First-principles data

1. tetragonal Fe3Rh12Ru (P4/mmm): r2SCAN meta-GGA energy above hull 19 meV/atom, cohesive energy 5.42 eV/atom, states at Fermi level 0.85 per eV per atom, unenhanced Sommerfeld coefficient 32.0 mJ/(mol K²), density 11.54 g/cm³
2. Y2Sc (Cm): r2SCAN meta-GGA energy above hull 45 meV/atom, cohesive energy 4.04 eV/atom, states at Fermi level 0.86 per eV per atom, unenhanced Sommerfeld coefficient 6.06 mJ/(mol K²), density 4.01 g/cm³
3. tetragonal sodium rhenate(VII) (NaReO4) (I41/a): r²SCAN+rVV10, harmonic, at constant volume harmonic heat capacity at 298 K by r2SCAN 112.2 J/(mol K); vs observed: heat capacity 116 J/(mol K) (298.15 K, low-temperature calorimetry)
4. hexagonal CCo2Sc (P6222): PBEsol+DMFT electronic heat capacity coefficient γ 9.708 mJ/(mol K²)
5. monoclinic Co2Gd3Ge4 (C2/m): r2SCAN meta-GGA energy above hull 21 meV/atom, cohesive energy 4.80 eV/atom, states at Fermi level 0.38 per eV per atom, unenhanced Sommerfeld coefficient 8.10 mJ/(mol K²), density 8.44 g/cm³
6. cubic Co2Ta (Fd-3m), fixed PuCo2 cell: PBEsol+DMFT electronic heat capacity coefficient γ 22.791 mJ/(mol K²)
7. monoclinic CoSc4Zn (C2/c): r2SCAN meta-GGA energy above hull 59 meV/atom, cohesive energy 3.91 eV/atom, states at Fermi level 0.72 per eV per atom, unenhanced Sommerfeld coefficient 10.14 mJ/(mol K²), density 4.15 g/cm³
8. BaYAgS3 (Cmcm): DFT (PBEsol) lowest optical phonon at the zone centre (negative if imaginary) 56.03 cm⁻¹, mean linear thermal expansion coefficient at 300 K 15.94 10⁻⁶/K, mean Grüneisen parameter at 300 K 1.620, heat capacity at constant pressure at 300 K 143.94 J/(mol K), entropy at 298.15 K 213.24 J/(mol K), mean electronic relative permittivity 6.766